crystal  symmetry  system  functional  result  observed
SnCoGe  F4̄3m  In on the Ge site, substitution level 1/8  HISS  DOS within ~0.4 eV of EF 0.362 states/eV per atom  -
RbGaBP₂O₈(OH)  P2₁/c  -  r2SCAN  electron effective mass along a direction 3° from the reciprocal axis c* 0.49 m0; electron effective mass along a direction 3° from [100] 0.53 m0; effective electron mass in the b direction 0.59 m0  -
C₄H₁₈Cl₄MnN₈O₄  P2₁/c  -  r2SCAN+rVV10  conduction-band density-of-states effective mass 6.3 m0; 300 K effective density of conduction-band states NC 4e+20 cm^-3; separation between the lowest conduction band and the next one of the same spin 0.00 eV; absolute energy difference between the majority- and minority-spin conduction band edges 0.02 eV; hole effective mass mh* 27 m0; hole DOS mass mdh 8.7 m0  -
Sr₂SiS₄  Pnma  -  r2SCAN  hole mass along the b-axis 0.77 m0; hole effective mass along c 1.6 m0; mh* along a 2.5 m0  -
wolframite-type GaTaO4  P2/c  +2.4% biaxial strain in the (001) plane  GW (G0W0@HSE06)  calculated band gap 5.77 eV  unstrained GaTaO4 (P2/c): band gap 4.61 eV (powder, diffuse reflectance)
LaFeF6  Fm-3m  -  HSE06  calculated smallest valence-to-conduction band separation at the same k-point 5.49 eV  -
Mg(NH₃)(H₅BN)₂  P2₁/c  -  HSE06  calculated band gap 6.59 eV  -
HfTi2O6  Pbcn  (311) surface  r2SCAN  surface energy 1.20 J m-2  -
Cu₆OF₁₁  P1  -  r2SCAN  formation energy relative to the convex hull 39 meV/atom; cohesive energy per atom 3.68 eV atom⁻¹; ρ_calc 5.02 g/cm³  -
AgCuS₂  Pmmm  -  r2SCAN  electronic density of states at the Fermi level N(EF) 0.41 per eV per atom  -
cubic double perovskite Sr₂NiWO₆  -  -  r2SCAN+U  antiferromagnetic transition temperature 41 K; mean-field ordering temperature 56 K; Curie–Weiss θ -61 K; magnon bandwidth 15 meV; maximum magnon velocity 10 km/s  Sr2NiWO6 (I4/m): Néel temperature 56 K (from the magnetic susceptibility, on a polycrystal), Curie-Weiss temperature -92.8 K (fitted from 200 to 300 K, from the magnetic susceptibility, on a polycrystal)
LiLaBiH  P4/nmm  -  r2SCAN  hole eff. mass (ab plane) 0.53 m0; hole effective mass along c 0.16 m0  -